At the DFT-r2SCAN level, tetragonal MgBeGeO$_4$ in I$\bar{4}$ shows a V/N of 10.9 A^3/atom.
According to r2SCAN+U, monoclinic K$_2$Cu(SeO$_3$)$_2$ in C2/m has a V/N of 15.1 A^3/atom.
At the PET-OMat-S (machine-learned potential) level, rhombohedral Ba$_4$MgIn$_3$ in R$\bar{3}$m shows a V/N of 39.6 A^3/atom.
At the r2SCAN+rVV10 level, orthorhombic C$_8$H$_6$IN$_3$ in Pna2$_1$ shows a V/N of 11.8 A^3/atom.
According to DFT-r2SCAN, monoclinic Mn$_2$Cu$_2$ZnAl in C2/m has a V/N of 13.7 A^3/atom.
At the DFT-r2SCAN level, tetragonal Cs$_2$TlGaTe$_4$ in I$\bar{4}$2m shows a V/N of 39.8 A^3/atom.
At the DFT-PBEsol level, monoclinic AgSr$_2$LaSe$_4$ in P2/m shows a V/N of 27.6 A^3/atom.
According to MS-PBEl, tetragonal ZrPt$_6$Ag in P4/mmm (-1.2% biaxial strain in the (001) plane) has a V/N of 15.5 A^3/atom.
At the DFT-r2SCAN level, rhombohedral Ir$_2$Ge$_3$ in R$\bar{3}$c shows a V/N of 18.0 A^3/atom.
At the r2SCAN+D4 level, perfluoropentacene (C$_{22}$F$_{14}$) shows a V/N of 10.7 A^3/atom. As measured, C22F14 (P21/c) has a volume of 11.07 Å³/atom (173 K, diffraction).
At the DFT-r2SCAN level, tetragonal VGeSb in P4/nmm shows a V/N of 17.3 A^3/atom.
At the r2SCAN+rVV10 level, orthorhombic BaCu$_2$S$_2$ in Pnma shows a V/N of 18.9 A^3/atom. In experiments on it, the volume is 19.51 Å³/atom (diffraction).
According to r2SCAN+U, Fe2ScO2(BO3) in Pbam has a V/N of 10.5 A^3/atom.
At the r2SCAN+rVV10 level, monoclinic Sc$_3$BiSeTe$_5$ in Cm (+1% biaxial strain in the (100) plane) shows a V/N of 30.7 A^3/atom.
At the r2SCAN+D3(BJ) level, rhombohedral Cu$_6$Zn in R$\bar{3}$ shows a V/N of 11.4 A^3/atom.
At the optB86b-vdW level, Y3O3(OH)Se in R-3m shows a V/N of 14.7 A^3/atom.
According to DFT-r2SCAN, rhombohedral MgAu$_4$ZnAl$_2$ in R$\bar{3}$m has a V/N of 16.2 A^3/atom.
At the PET-OMAD-S (machine-learned potential) level, InGaSb2 in Pmm2 shows a V/N of 25.1 A^3/atom.
According to DFT-PBEsol, hexagonal ZrTaAl in P6$_3$/mmc has a V/N of 18.2 A^3/atom.
According to DFT-r2SCAN, triclinic Cs$_3$RbAs$_4$H$_4$ in P1 has a V/N of 28.9 A^3/atom.
According to GFN1-xTB (tight binding), Ga4P3Bi in I-42m has a V/N of 25.7 A^3/atom.
According to DFT-r2SCAN, monoclinic SnSi$_6$ in C2/m has a V/N of 21.7 A^3/atom.
At the r2SCAN+D3(BJ) level, rhombohedral As$_{10}$Te$_3$ in R$\bar{3}$m (at 3 GPa) shows a V/N of 22.3 A^3/atom.
According to DFT-r2SCAN, orthorhombic CsPt$_4$Ge$_3$ in Cmcm has a V/N of 24.9 A^3/atom.